Simulation summary

## Mn2InC in P63/mmc, double counting: fixed, bands: pbesol, kelvin: 600
PBEsol+DMFT at 600 K with a fixed double counting results
minimum of the magnetic-ion character at the VBM and at the CBM (DMFT, 0 if gapless or if the gap is set by a wide band): 0.00 %

## scheelite SrWO4 in #88
r²SCAN results
lowest zone-centre optic mode frequency (negative when imaginary): 74.90 1/cm
ε_∞ (isotropic average): 3.344
static refractive index n(0) averaged over directions: 1.829
birefringence Δn (n_e − n_o): 0.009
lab value: refractive index = 1.8853 (scheelite, single crystal, at 589.3 nm, along c, minimum deviation prism)

## CaNbSi2O7 in #5, absolute temperature 300 K
r²SCAN results
median MFP of heat-carrying phonons: 14 nm
median v_g (heat carriers): 3.3 km/s
κ-weighted median phonon relaxation time: 3.4 ps

## CsTlHgSe2 in #13
r2SCAN+rVV10 results
electric field gradient V_zz at Se: 30.2 ×10²¹ V/m²
asymmetry parameter of the electric field gradient at Se: 0.34

## glassy Al28.1Si5.6Hf3.6La2.8O50.3N9.6
r2SCAN+rVV10 results
remark: a learned potential made the glass; this method failed its lab check; its conductivities tend to be low
κ_AF at 100 K: 0.430 W m⁻¹ K⁻¹
κ_AF at 150 K: 0.672 W m⁻¹ K⁻¹
κ_AF at 200 K: 0.857 W m⁻¹ K⁻¹
κ_AF at 250 K: 0.994 W m⁻¹ K⁻¹
κ_AF at 400 K: 1.23 W m⁻¹ K⁻¹
κ_AF at 500 K: 1.30 W m⁻¹ K⁻¹

## Li3CuU2Se6 in P-1
r²SCAN results
first-neighbor distance r(Cu–Se): 2.38 Å
first-neighbor distance r(Li–Se): 2.68 Å
first-neighbor distance r(U–Se): 2.80 Å

## Y4Se3S in #221
HSE06 results
calculated band gap: 0.0 eV

## marcasite-type FeP2 in #58, P-site vacancy
r2SCAN with HSE06 band edges results
zero-phonon line (ZPL) for hole capture at q = 0: 0.88 eV
lattice reorganization energy λ (h⁺ capture, initial q = 0): 0.24 eV
mean phonon energy of the q → q + 1 hole-capture transition with q = 0: 25 meV
lower bound on the Huang–Rhys factor S for hole capture in charge state 0: 9.5
classical activation energy for non-radiative capture of a hole by the defect with charge 0: 0.44 eV
E_em (radiative h⁺ capture, initial charge 0): 0.64 eV

## ZrVI6 in #162, at p = 2 GPa
r2SCAN+D3(BJ) results
remark: not the ground state
relative change in volume ΔV/V_0: -10.51 %

## CaPt12Zn3(111) in #229
r²SCAN results
remark: on (111), O next to Ca, H to Pt
r2SCAN E_act for H2O_ads dissociation: 0.66 eV
H2O dissociation TS energy (r2SCAN): -0.17 eV

## CeO2 (111)/ZrS2 (0001)
r2SCAN+rVV10 with HSE06 band edges results
valence-band offset (film minus the substrate): -0.271 eV
conduction-band offset (film minus the substrate): 1.54 eV

## FeTi6N4 in #63
r²SCAN results
R(450 nm): 50 %
R(550 nm): 52 %
R(633 nm): 55 %
R(650 nm): 56 %

## glassy Si0.922N0.078:H (10 at.% H, 2.344 g/cc)
r²SCAN results
remark: a learned potential made the glass
ε_s: 14.507

## PdCd2Cu2Au2 in #25, superlattice with a 1 + 1 repeat
PBEsol results
formation enthalpy: -0.1 eV per atom

## Pb2HgSTe2 in #139
SevenNet-0 (machine-learned potential) results
remark: without LO-TO splitting
highest phonon wavenumber at q = 0 (without LO–TO splitting): 250 1/cm

## Rb2PdBr2Cl2 in #65
r2SCAN+rVV10 results
rubidium 4p occupation number per atom: 6.0
occupied Rb 4p band centre relative to the VBM: -9.40 eV
palladium 4d occupation number per atom: 8.8
occupied Pd 4d band centre relative to the VBM: -1.50 eV
bromine 4p occupation number per atom: 5.5
occupied Br 4p band centre relative to the VBM: -1.73 eV

## Ba2Ag5AmS6 in #12
r²SCAN results
Am local moment: 5.89 Bohr magnetons

## Gd2O3 in R-3c
r²SCAN results
Pugh ratio (K/G): 2.35
longitudinal sound velocity: 5.23 km/s
speed of sound (transverse waves): 2.73 km/s
average sound velocity: 3.05 km/s
characteristic Debye temperature Θ: 366 K
κ_L,min: 0.96 W m⁻¹ K⁻¹
lab value: Gd2O3 (C2/m): Debye temperature = 362 K (polycrystal, from elastic constants, sonic resonance)

## NaSr3SbO6 in #167
r²SCAN results
pressure derivative of the band gap: 64.3 meV/GPa
calculated derivative of the band gap with respect to ln V: -6.37 eV
calculated V(∂E_g^dir/∂V): -6.58 eV
bulk modulus B: 99.0 GPa

## Hf3Ge2 in P4/mbm, Ta substituting for Hf (6-fold site), 1 in 18
HSE06 results
density of electronic states g(E) within roughly 0.4 eV on either side of the Fermi level: 0.476 states/eV per atom

## Y2AlGe6 in #12
r²SCAN results
remark: metallic, and in good metals electrons carry most of the heat
Pugh ratio (K/G): 1.97
longitudinal sound velocity: 4.85 km/s
speed of sound (transverse waves): 2.67 km/s
average sound velocity: 2.97 km/s
characteristic Debye temperature Θ: 325 K
κ_L,min: 0.76 W m⁻¹ K⁻¹

## GdBi2O4I in #123
r²SCAN results
gadolinium 5d occupation number per atom: 1.1
occupied Gd 5d band centre relative to the VBM: -3.23 eV
gadolinium 4f occupation number per atom: 7.1
occupied Gd 4f band centre relative to the VBM: -2.81 eV
bismuth 6s occupation number per atom: 1.7
occupied Bi 6s band centre relative to the VBM: -8.65 eV

## Sr2MnPt7P3 in #119
r²SCAN results
elastic stiffness C11: 223 GPa
elastic stiffness C12: 107 GPa
elastic stiffness C13: 123 GPa
elastic stiffness C33: 236 GPa
elastic stiffness C44: 73.1 GPa
elastic stiffness C66: 40.8 GPa

## F-43m TiNiSn(110) on P-3m1 BaMg2Sb2(0001)
r2SCAN+rVV10 results
interface separation energy: 1.57 J/m^2
minimum interfacial distance: 2.44 Å
interface dipole (ID): 1.02 eV

## AcAgCr2O8 in #164
HSE06 results
calculated E_g^dir: 3.07 eV
calculated band gap in the presence of spin-orbit coupling: 2.98 eV
calculated minimum vertical band gap in the presence of SOC: 3.04 eV

## TaWV2S8 in Pmm2, spins ferromagnetic
r2SCAN+D3(BJ) results
density of electronic states g(E) within roughly 0.4 eV on either side of the Fermi level: 0.274 states/eV per atom
spin polarization near the Fermi level: -27.93 %
largest atomic spin magnetic moment: 1.307 Bohr magnetons

## CsLaMgBr6 in #163
r2SCAN+rVV10 shifted to the HSE06 gap results
long-wavelength index of refraction: 1.70
high-frequency dielectric constant: 2.88
refractive index at a wavelength of 589 nm: 1.73
optical birefringence (λ → ∞): 0.022
double refraction for 589 nm light: 0.025
Abbe's number: 34

## A15 V3Ge in Pm-3n, dilute B solute on Ge's site
r²SCAN results
solution energy at the solubility limit: 1.78 eV
solute-induced volume change: -8.0 Å³ per solute atom

## Hf3TaO in #221, +4.5% [110] uniaxial strain, lateral dimensions fixed
PBEsol results
density of electronic states g(E) within roughly 0.2 eV on either side of the Fermi level: 0.571 states/eV per atom
E(ε) − E(0): 28.92 meV per atom
applied uniaxial stress (σ > 0 for tension): 11.41 GPa

## Mg2MnF6 in #162
r2SCAN+U results
net magnetization: 0.0 μB/atom

## BaCr3(BO3)4 in #155
r2SCAN+U results
bulk modulus K: 167 GPa

## MgRh4Si6 in #121
r²SCAN results
mean imaginary dielectric constant ε₂ due to interband transitions at wavelengths of 800 to 2500 nm: 18